{"formula": "AgCuAl2", "sg": "Pmmm, #47", "xc": "PET-OMAD-S (machine-learned potential)", "lowest ω_opt(Γ) (< 0 if imaginary) [cm-1]": 68.76, "average linear thermal expansion coefficient at room temperature [ppm/°C]": 27.23, "average Grüneisen parameter at room temperature": 3.324, "isobaric heat capacity at room temperature [J/(mol K)]": 99.88, "entropy at 298.15 K [J/(mol K)]": 126.52}
{"formula": "YCN2F", "sg": "Cmcm", "xc": "PBEsol", "lowest ω_opt(Γ) (< 0 if imaginary) [cm-1]": 131.8, "orientationally averaged electronic relative permittivity εr,∞": 4.245, "average linear thermal expansion coefficient at room temperature [ppm/°C]": 10.21, "average Grüneisen parameter at room temperature": 1.024, "isobaric heat capacity at room temperature [J/(mol K)]": 89.25, "entropy at 298.15 K [J/(mol K)]": 89.35}
{"formula": "BaPt3O6", "sg": "Cmmm, #65", "xc": "PET-OMAD-S (machine-learned potential)", "lowest ω_opt(Γ) (< 0 if imaginary) [cm-1]": 69.03, "average linear thermal expansion coefficient at room temperature [ppm/°C]": 4.027, "average Grüneisen parameter at room temperature": 0.860, "isobaric heat capacity at room temperature [J/(mol K)]": 193.2, "entropy at 298.15 K [J/(mol K)]": 211.3}
{"formula": "CdHg2S3", "sg": "I-4m2", "xc": "PET-OMAD-S (machine-learned potential)", "lowest ω_opt(Γ) (< 0 if imaginary) [cm-1]": 24.24, "average linear thermal expansion coefficient at room temperature [ppm/°C]": 2.268, "average Grüneisen parameter at room temperature": 0.261, "isobaric heat capacity at room temperature [J/(mol K)]": 140.52, "entropy at 298.15 K [J/(mol K)]": 252.12}
{"formula": "Ti3Ge", "sg": "Pm-3n, #223", "xc": "PET-OMAD-S (machine-learned potential)", "lowest ω_opt(Γ) (< 0 if imaginary) [cm-1]": 129.9, "average linear thermal expansion coefficient at room temperature [ppm/°C]": 10.61, "average Grüneisen parameter at room temperature": 1.476, "isobaric heat capacity at room temperature [J/(mol K)]": 95.16, "entropy at 298.15 K [J/(mol K)]": 123.20}
{"formula": "tungsten diphosphide (WP2)", "sg": "C2/m, #12", "xc": "r2SCAN", "lowest ω_opt(Γ) (< 0 if imaginary) [cm-1]": 142.1, "average linear thermal expansion coefficient at room temperature [ppm/°C]": 6.245, "average Grüneisen parameter at room temperature": 1.514, "isobaric heat capacity at room temperature [J/(mol K)]": 65.25, "entropy at 298.15 K [J/(mol K)]": 67.89}
{"formula": "B19 VPt", "xc": "PBEsol", "lowest ω_opt(Γ) (< 0 if imaginary) [cm-1]": 94.56, "average linear thermal expansion coefficient at room temperature [ppm/°C]": 7.968, "average Grüneisen parameter at room temperature": 2.205, "isobaric heat capacity at room temperature [J/(mol K)]": 48.74, "entropy at 298.15 K [J/(mol K)]": 63.64}
{"formula": "SrZn2As2", "sg": "P-3m1, #164", "xc": "PET-OMAD-S (machine-learned potential)", "lowest ω_opt(Γ) (< 0 if imaginary) [cm-1]": 68.67, "average linear thermal expansion coefficient at room temperature [ppm/°C]": 15.71, "basal-plane linear expansion coefficient α⊥ at room temperature [ppm/°C]": 14.64, "c-axis coefficient of thermal expansion (CTE) at room temperature [ppm/°C]": 17.85, "average Grüneisen parameter at room temperature": 1.487, "isobaric heat capacity at room temperature [J/(mol K)]": 122.35}
{"formula": "SrSe", "sg": "P63/mmc", "xc": "r2SCAN", "lowest ω_opt(Γ) (< 0 if imaginary) [cm-1]": 79.39, "average linear thermal expansion coefficient at room temperature [ppm/°C]": 13.92, "basal-plane linear expansion coefficient α⊥ at room temperature [ppm/°C]": 13.92, "c-axis coefficient of thermal expansion (CTE) at room temperature [ppm/°C]": 13.93, "average Grüneisen parameter at room temperature": 1.421, "isobaric heat capacity at room temperature [J/(mol K)]": 49.40}
{"formula": "alpha-plumbous fluoride (PbF2)", "xc": "r2SCAN", "lowest ω_opt(Γ) (< 0 if imaginary) [cm-1]": 23.64, "average linear thermal expansion coefficient at room temperature [ppm/°C]": 20.88, "average Grüneisen parameter at room temperature": 1.401, "isobaric heat capacity at room temperature [J/(mol K)]": 72.24, "entropy at 298.15 K [J/(mol K)]": 110.22, "measured": "heat capacity = 74.01 J/(mol K) (298.15 K, handbook compilation), standard entropy = 110.5 J/(mol K) (orthorhombic); PbF2 (fluorite, Fm-3m): Grüneisen parameter = 0.8 (low-temperature limit); PbF2 (β, Fm-3m): linear thermal expansion coefficient = 29 10⁻⁶/K (300 K)"}
{"formula": "MgYCu2", "sg": "P63/mmc, #194", "xc": "PET-OMAD-S (machine-learned potential)", "lowest ω_opt(Γ) (< 0 if imaginary) [cm-1]": 81.16, "average linear thermal expansion coefficient at room temperature [ppm/°C]": 15.97, "average Grüneisen parameter at room temperature": 1.623, "isobaric heat capacity at room temperature [J/(mol K)]": 97.20, "entropy at 298.15 K [J/(mol K)]": 143.64}
{"formula": "GaAl2As2Sb", "sg": "I-4m2, #119", "xc": "PBEsol", "lowest ω_opt(Γ) (< 0 if imaginary) [cm-1]": 64.07, "average linear thermal expansion coefficient at room temperature [ppm/°C]": 4.763, "average Grüneisen parameter at room temperature": 0.598, "isobaric heat capacity at room temperature [J/(mol K)]": 136.80, "entropy at 298.15 K [J/(mol K)]": 189.78}